First-principles data

At the r²SCAN level, HfTaNbWSi2 [Ama2, no. 40] shows a density of 11.84 g/cm³, a mean distance to the nearest neighbour of 2.603 Å, a lattice constant a of 5.077 Å, a lattice constant b of 8.750 Å and a lattice constant c of 8.745 Å.

According to r2SCAN+U+rVV10, BaV2Cl6 [P-31m] has a volume of 26.8 Å³/atom.

At the r²SCAN level, NaPb2O4 [R-3m, no. 166] shows a density of 7.26 g/cm³, an energy above competing phases of 51 meV/atom and a cohesive energy of 3.77 eV/atom.

According to r²SCAN, Ti4GaSnN2 [P-6m2, no. 187] has a shear modulus of 101 GPa, a Young's modulus of 252 GPa, a Poisson ratio of 0.25, a density of 6.23 g/cm³, a hydrostatic bulk modulus of 165 GPa and a universal anisotropy index of 0.05.

At the HSE06+SOC level, Cd4TeSe2S [I-42m, no. 121] shows a undoped Seebeck coefficient (a, 900 K) of -609 μV/K and a undoped Seebeck coefficient (c, 900 K) of -584 μV/K.

According to r²SCAN, CaAs2Se4 [C2/c] has a density of 4.29 g/cm³, an energy above competing phases of 118 meV/atom and a cohesive energy of 3.21 eV/atom.

According to r2SCAN+rVV10 with HSE06 band edges, the RbCl(110) (Fm-3m)/ZrOS(110) (P213) interface has a valence offset (film less substrate) of -1.76 eV and a conduction offset (film less substrate) of 1.05 eV.

At the r²SCAN level, Zr2Ni2GaBi [I-42d] shows a field gradient Vzz (Zr) of 3.03 ×10²¹ V/m², a field gradient's asymmetry (Zr) of 0.87, a quadrupole coupling size (Zr) of 12.9 MHz, a highest NQR line (Zr) of 3.49 MHz, a field gradient Vzz (Ni) of -4.14 ×10²¹ V/m² and a field gradient's asymmetry (Ni) of 0.94.

According to r²SCAN, a neutral vacancy on the Zn sublattice (site 1 of 2) in MgCd2ZnO4 [Cm, no. 8] (32-atom supercell) has a mean outward shift of the defect site's first shell of neighbours of 0.451 Å and a largest shift of a host atom of 0.726 Å.

According to r²SCAN, La2Co [C2/m] has a resistivity times mean free path along worst axis of 50.7 ×10⁻¹⁶ Ω m².

At the r²SCAN level, Mg2Rh3Sn [Cmmm, no. 65] shows an elastic constant (C44) of 95.9 GPa, an elastic constant (C55) of 89.5 GPa and an elastic constant (C66) of 70.3 GPa.

At the PET-OMat-S (machine-learned potential) level, Au5Ni [P4/mmm, no. 123] (at the lattice parameters of Pt5Ni) shows a lowest optical phonon at the zone centre (negative if imaginary) of 51.47 cm⁻¹.

According to r²SCAN, TiIrO4 [Cmmm] has a nearest neighbours (Ir–O) of 1.97 Å and a nearest neighbours (Ti–O) of 1.97 Å.

According to r2SCAN+U, gahnite (zinc aluminate) has a volume of 9.4 Å³/atom. As measured, ZnAl2O4 (Fd-3m) has a volume of 9.44 Å³/atom (diffraction).

According to r²SCAN, Ti3GeN2 [P63/mmc, no. 194] has an electrons per atom (filled shells, Ti 3d) of 2.7, a band centre from the Fermi level (filled shells, Ti 3d) of -3.21 eV, an electrons per atom (filled shells, Ge 4s) of 1.4, a band centre from the Fermi level (filled shells, Ge 4s) of -9.18 eV, an electrons per atom (filled shells, Ge 4p) of 2.9 and a band centre from the Fermi level (filled shells, Ge 4p) of -3.80 eV.

At the r2SCAN+rVV10 level, C14H17N3 [P-1, no. 2] shows an energy above hull of 166 meV/atom, a cohesive energy of 4.80 eV/atom and a density of 1.21 g/cm³.

At the r2SCAN+rVV10 with HSE06 band edges level, a Br atom occupying a Se lattice site in α-germanium selenide [Pnma, no. 62] (growth conditions most conducive to defect formation) shows a formation energy with Fermi level in mid gap of 1.05 eV.

According to r²SCAN, MoMnB2 [Amm2, no. 38] has a shear modulus of 191 GPa, a Young's modulus of 460 GPa, a Poisson ratio of 0.20, a density of 7.49 g/cm³, a hydrostatic bulk modulus of 255 GPa and a universal anisotropy index of 0.05.

According to r2SCAN+rVV10, I4/mcm Hf2Si(101) on P43212 ZnP2(001) has a shortest distance across of 2.37 Å and an interface dipole of -0.88 eV.

At the r²SCAN level, Ba2SrPd4Sn3 [P-4m2, no. 115] shows a mean Bader charge (Ba) of 1.27 e, a mean Bader charge (Sr) of 1.27 e, a mean Bader charge (Pd) of -0.90 e and a mean Bader charge (Sn) of -0.08 e.

According to HSE06, TiWFe4BeSi [I41md, no. 109] has a calculated least direct gap of 1.09 eV and a calculated band gap with spin-orbit coupling of 1.00 eV.

At the HSE12 level, AuNi2InSn4 [P-3m1, no. 164] (-1% isotropic strain within the (11-20) plane) shows a calculated band gap of 0.00 eV.

According to r2SCAN+rVV10, a two-dimensional crystal of HfZrS2Se2 [C2/m, no. 12] (1 layer thick) has a cleavage energy of 0.29 J/m2.

According to r2SCAN+U, CsFeP2O7 [P21/c] has a magnetic moment of 0.00 μB/atom.